DFT results

Pb4SeS2Te (Pmmm) by DFT-HSE06 -> V/N 29.5 Å^3/atom
V3CoRu2 (P4/mmm) by DFT-r2SCAN -> V/N 13.0 Å^3/atom
Na3CrO4 (I-42m) by PET-OMat-S (machine-learned potential) -> V/N 15.3 Å^3/atom
NbRuB (P-62m) by DFT-r2SCAN -> V/N 12.2 Å^3/atom
base-centered orthorhombic (BCO) TiNi by DFT-r2SCAN -> V/N 13.5 Å^3/atom [measured: TiNi (P21/m): volume = 13.70 Å³/atom (diffraction)]
Mo2NiRh (Pmm2) by DFT-r2SCAN -> V/N 13.8 Å^3/atom
Ta2IrSi2 (C2/m) by DFT-r2SCAN -> V/N 15.1 Å^3/atom
Pd4AuZn5 (P4/mmm) by DFT-r2SCAN -> V/N 14.3 Å^3/atom
EuZn2P2 (P-3m1) by B3LYP -> V/N 21.2 Å^3/atom
AgTlSe2O8 (C2/m) by DFT-r2SCAN -> V/N 15.1 Å^3/atom
KY3F10 (Fm-3m) by DFT-r2SCAN -> V/N 13.7 Å^3/atom [measured: volume = 13.77 Å³/atom (293 K, diffraction)]
CaYPd2 (P4/mmm) by DFT-PBEsol -> V/N 21.1 Å^3/atom
Au7ZnIn2Sb2 (I4/mmm) by DFT-r2SCAN -> V/N 22.1 Å^3/atom
TaAlGe (Cmcm) by DFT-r2SCAN -> V/N 16.2 Å^3/atom
La4Nb6O19 (I222) by DFT-r2SCAN -> V/N 13.1 Å^3/atom
GaHCl (I4/mmm) by DFT-PBEsol (remark: doubtful: two programs disagree under PBEsol) -> V/N 23.9 Å^3/atom
Be2ZnHgS4 (P-42m), biaxially strained by +0.5% in the (001) plane by DFT-PBEsol -> V/N 17.9 Å^3/atom
Ba2Cu2IrO6 (R-3m) by DFT-r2SCAN -> V/N 14.2 Å^3/atom
ZnAl2GeAs4 (P2221) by DFT-HSE06 -> V/N 22.8 Å^3/atom
Ba2Cu (P-3m1) by DFT-HSE06 -> V/N 50.5 Å^3/atom
K2BaPtO4 (I-4m2), biaxially strained by +2% in the (001) plane by WC -> V/N 17.6 Å^3/atom
Ir4Rh4Zn4Al3Ge (P-42m) by DFT-PBEsol -> V/N 13.3 Å^3/atom
HgTe (P42/mnm) by DFT (LDA) -> V/N 35.5 Å^3/atom [measured: HgTe (F-43m): volume = 34.01 Å³/atom (diffraction)]
SrRhAl4 (Pmma) by r²SCAN+rVV10 -> V/N 19.6 Å^3/atom